According to r²SCAN, CaZrCu<sub>2</sub> [P4/mmm] has a mean Bader basin volume (Ca) of 14.9 Å³, a mean Bader basin volume (Zr) of 15.8 Å³ and a mean Bader basin volume (Cu) of 23.8 Å³. At the r2SCAN+rVV10 shifted to the HSE06 gap level, C<sub>8</sub>H<sub>17</sub>NO<sub>8</sub> [P-1] shows a refractive index at long wavelengths of 1.56, an electronic permittivity of 2.44, a refractive index at 589 nm of 1.57, a birefringence at long wavelengths of 0.040, a birefringence at 589 nm of 0.042 and a Abbe number of 70. According to r²SCAN, K<sub>2</sub>Tl(CO<sub>3</sub>)<sub>2</sub> [C2/m] has a colour CIELAB (L*) of 39, a colour CIELAB (a*) of 23, a colour CIELAB (b*) of -2 and a colour CIELAB (C*) of 23. At the r²SCAN level, the Cd<sub>3</sub>ZnS<sub>3</sub>Se (010) surface [Cm] (4.1-Å-thick slab) shows a surface electron affinity of 3.53 eV. According to r2SCAN with HSE06 band edges, O<sub>i</sub> in Y<sub>3</sub>ScO<sub>6</sub> [Ia-3] has a transition level above valence band (0/-2) of 1.86 eV and a transition level below conduction band (0/-2) of 3.51 eV. At the r2SCAN+U shifted to the HSE06 gap level, Na<sub>2</sub>CoTeO<sub>6</sub> [Cc] shows a refractive index at 589 nm (at 4° from c) of 2.00, a refractive index at 589 nm (at 5° from b) of 2.23 and a refractive index at 589 nm (nearly perpendicular to the bc plane) of 2.26. At the r2SCAN+rVV10 level, Nb<sub>2</sub>Ru [Fmmm] shows a density of states within about 0.4 eV of the Fermi level of 0.843 states/eV per atom. According to r²SCAN, Sr<sub>2</sub>Zr<sub>7</sub>O<sub>16</sub> [R-3] (temperature: 300) has a lattice thermal conductivity along c at 300 K by the Boltzmann equation in r2SCAN of 6.69 W/(m K). At the r²SCAN level, the Zn<sub>2</sub>Ge<sub>5</sub>N<sub>8</sub> (102) surface [P-42m] shows a surface ionization energy of 5.77 eV. According to HSE06, Rb3Ce2USe6 [C2/m] has a calculated least direct gap of 1.24 eV. According to PBEsol, BeCd3Se4 [P-43m] has a birefringence (extraordinary less ordinary index) of 0.000. At the r²SCAN level, Sr<sub>8</sub>Ga<sub>7</sub> [P2<sub>1</sub>3] shows a shear modulus of 21.4 GPa, a Young's modulus of 52.3 GPa, a Poisson ratio of 0.22, a density of 4.10 g/cm³, a hydrostatic bulk modulus of 31.2 GPa and a universal anisotropy index of 0.00. According to r²SCAN, neutral Vac<sub>Ni</sub> in FeNiSb<sub>6</sub> [Pn-3] (Ni-rich) has a formation energy of 2.56 eV. According to r²SCAN, Al2CS [P-4m2] has an electrons per atom (filled shells, Al 3p) of 1.5, an electrons per atom (filled shells, C 2p) of 3.9, a band centre from the valence band top (filled shells, C 2p) of -1.74 eV, an electrons per atom (filled shells, S 3p) of 4.7 and a band centre from the valence band top (filled shells, S 3p) of -3.74 eV. At the r2SCAN+U level, NiTi2O2(PO4)2 [P21/c] shows a Curie Weiss temperature of 0.087 K. At the r²SCAN level, Cs3Ba2NpO6 [C2/m] shows a nearest neighbours (Np–O) of 2.15 Å, a nearest neighbours (Ba–O) of 2.70 Å and a nearest neighbours (Cs–O) of 2.99 Å. According to r²SCAN, La<sub>2</sub>Rh<sub>4</sub>ZnAs<sub>3</sub> [P-4m2] has a states at the Fermi level per eV per atom of its element (La 5d) of 0.56, a states at the Fermi level per eV per atom of its element (La 4f) of 0.076, a states at the Fermi level per eV per atom of its element (Rh 4d) of 0.65, a states at the Fermi level per eV per atom of its element (Zn 3d) of 0.012, a states at the Fermi level per eV per atom of its element (As 4s) of 0.017 and a states at the Fermi level per eV per atom of its element (As 4p) of 0.30. At the r²SCAN level, Y<sub>2</sub>IrPt<sub>3</sub>Al<sub>4</sub> [P-4m2] shows an electrons per atom (filled shells, Y 4d) of 1.9, a band centre from the Fermi level (filled shells, Y 4d) of -2.70 eV, an electrons per atom (filled shells, Ir 5d) of 8.2, a band centre from the Fermi level (filled shells, Ir 5d) of -2.95 eV, an electrons per atom (filled shells, Pt 5d) of 9.0 and a band centre from the Fermi level (filled shells, Pt 5d) of -4.08 eV. At the r²SCAN level, LuPt<sub>2</sub>Cu<sub>3</sub> [R3m] shows a states at the Fermi level per eV per atom of its element (Lu 5d) of 0.36, a states at the Fermi level per eV per atom of its element (Lu 4f) of 0.002, a states at the Fermi level per eV per atom of its element (Pt 5d) of 0.20 and a states at the Fermi level per eV per atom of its element (Cu 3d) of 0.083. At the r²SCAN level, Sc<sub>3</sub>HfAs<sub>4</sub> [Cmmm] shows an interband ε2 (3 eV) of 12 and an interband ε2 (5 eV) of 11. At the r²SCAN level, Cd<sub>2</sub>URuO<sub>8</sub> [Cmmm] shows a states at Fermi level with spin-orbit coupling of 0.16 per eV per atom. According to r²SCAN, Y<sub>2</sub>Ir<sub>3</sub>CuGa<sub>4</sub> [P-4m2] has a bulk modulus of 140 GPa. According to r2SCAN+rVV10, Ba<sub>8</sub>IrAg<sub>2</sub> [C2/m] has a resistivity times mean free path along worst axis of 77.2 ×10⁻¹⁶ Ω m² and a spin polarisation of current of 3 %. According to r²SCAN, Ga4B2N4AsP [Cm] (remark: doubtful) has a hole mass (harmonic mean over directions) of 0.313 m_e. According to r²SCAN, Co<sub>3</sub>BeSi<sub>4</sub> [R-3m] has a shear modulus of 95 GPa and a Young's modulus of 247 GPa. At the revTPSS level, PbHfO<sub>3</sub> [Pbam] shows a lattice constant a of 5.857 Å, a lattice constant b of 11.742 Å and a lattice constant c of 8.189 Å. In the lab, it shows a = 5.84, b = 11.706, c = 8.175 Å (diffraction, on the paper's own axes). At the HSE06 level, Zr3FeSe6 [R-3] shows a largest spin moment on one atom of 3.524 μB. At the r²SCAN level, K<sub>4</sub>GdNp<sub>3</sub>O<sub>12</sub> [Im-3m] shows an electron effective mass of 5.50 m_e. At the r²SCAN level, BiCuO(AsO4) [P-1] shows a shear modulus of 27.6 GPa, a Young's modulus of 69.2 GPa, a Poisson ratio of 0.25, a density of 6.45 g/cm³, a hydrostatic bulk modulus of 40.5 GPa and a universal anisotropy index of 5.4. According to Boltzmann equation in r2SCAN+rVV10, high-temperature GeS<sub>2</sub> has a share of the lattice thermal conductivity that is tunnelling between modes at 300 K by the Boltzmann equation in r2SCAN of 15.42 %, a ratio of the best direction's lattice thermal conductivity to the worst's at 300 K by the Boltzmann equation in r2SCAN of 3.22, a lattice thermal conductivity in r2SCAN with dispersion forces at 300 K in the worst direction of 0.523 W/(m K), a mean width of the phonons, as a share of their frequency, in r2SCAN with dispersion forces at 300 K of 1.4 % and a mean lattice thermal conductivity at 300 K by the Boltzmann equation in r2SCAN of 1.28 W/(m K). According to r²SCAN, ScFe2BP [I4mm] has a Curie temperature of 933 K, a mean field temperature of 1590 K, a Curie Weiss temperature of 1590 K and a magnon bandwidth of 819 meV. At the r2SCAN+rVV10 level, orthorhombic Ir<sub>3</sub>Si<sub>4</sub>(100) on hexagonal WC(10-10), fit 2 shows a work of separation of 3.38 J/m², a shortest distance across of 1.84 Å and a contact potential of -0.674 eV.